r²SCAN+U shifted to the HSE06 gap run on K2FeCr2O8·2H2O (space group P-1, no. 2) finished: calculated onset energy in excess of the band gap E_g = 0.05 eV, photovoltaic efficiency limit of a 0.5 μm film from direct optical transitions = 14.7 %
r²SCAN+rVV10 run on AcSbS (space group P4/nmm, no. 129) finished: unsigned quadrupole coupling constant (QCC) of S = 3.96 MHz, frequency of the uppermost S NQR line = 1.98 MHz
r²SCAN+SOC run on BiAl2As (space group I-42d, no. 122) (remark: The undoped crystal's own electrons and holes change the coefficient by 10 μV/K or more up to 10¹⁸ per cm³ at 900 K, and the second set's often at heavier doping and lower temperature too. Those values hang on the gap, and on giving electrons and holes the same relaxation time. r2SCAN usually makes a gap too narrow. HSE06 gives these bands a gap of 1.08 eV) finished: thermopower of the undoped material at 600 K assuming DOS-proportional scattering = -570 uV/K, thermopower of the undoped material at 900 K assuming DOS-proportional scattering = -323 uV/K
r²SCAN+rVV10 run on RuTl2KBr8 (space group P2/m, no. 10) finished: density of states at the Fermi level with spin-orbit coupling = 0.59 per eV per atom
r²SCAN with HSE06 band edges run on GaLu5S9 (space group P-1, no. 2), Mn incorporated on the Ga sublattice (Mn_Ga), at the defect's most favorable μ limit finished: defect formation energy ΔH_D,q (q = -1, E_F = E_V) = 1.91 eV
r²SCAN+rVV10 run on ordered KAsSe1.5S0.5 (space group P1, no. 1) finished: ⟨q_Bader⟩(K) = 0.82 e, ⟨q_Bader⟩(As) = 0.60 e, ⟨q_Bader⟩(Se) = -0.65 e, ⟨q_Bader⟩(S) = -0.88 e
r2SCAN run on In3Pd2IrMg3 (space group P-62m, no. 189) finished: hyperbolic bandwidth = 0.00 eV, mean imaginary dielectric constant ε₂ due to interband transitions at wavelengths of 800 to 2500 nm = 36
HSE06 run on TaInS2 (space group P-6m2, no. 187) finished: calculated energy band gap = 0.00 eV
r2SCAN run on Mn2CoFe3 (space group P4/mmm, no. 123), at 10 GPa (remark: doubtful) finished: wavenumber of the lowest-lying optical phonon at the Brillouin zone centre (negative if imaginary) = 104.6 cm^-1
r²SCAN with HSE06's shift run on amorphous Ge28As27Se25Te20 (remark: a learned potential made the glass; this method failed a lab check: Tauc gap, between like materials) finished: calculated Tauc band gap = 0.864 eV
r2SCAN run on AuAgBa2 (space group Pmc21, no. 26) finished: color coordinate L* = 76, CIELAB a* = 2, yellowness (b*) = 5, chroma in the CIE L*a*b* colour space = 6
GW (G₀W₀@HSE06) run on AlAgSe2 (space group P42/m, no. 84) finished: calculated direct band gap = 4.560 eV [lab value: AlAgSe2 (I-42d): band gap = 2.7 eV (powder, diffuse reflectance)]
r2SCAN run on Co4FeMn5 (space group P4/mmm, no. 123) finished: manganese 3d density of states at the Fermi energy per eV per manganese atom = 0.50, iron 3d density of states at the Fermi energy per eV per iron atom = 0.88, cobalt 3d density of states at the Fermi energy per eV per cobalt atom = 0.54
r2SCAN run on PtNb3Ta6 (space group P21/m, no. 11) finished: density of states at the Fermi level with spin-orbit coupling = 0.91 per eV per atom, SOC-corrected cohesive energy = 7.10 eV per atom
r2SCAN run on Al3MnMg2S8 (space group R-3m, no. 166), 300 K finished: cubic anharmonic force as a percentage of the harmonic force at classical thermal displacements = 18, percentage contribution of four-phonon processes to the scattering of heat-carrying phonons = 4, percentage of lattice thermal conductivity from wave-like tunnelling = 8
r²SCAN with HSE06 band edges run on interface between Pt2Ge and AlGaN2(000-1) (remark: this method failed its lab check) finished: Schottky barrier Φ_n = 2.06 eV, Schottky barrier Φ_p = 2.13 eV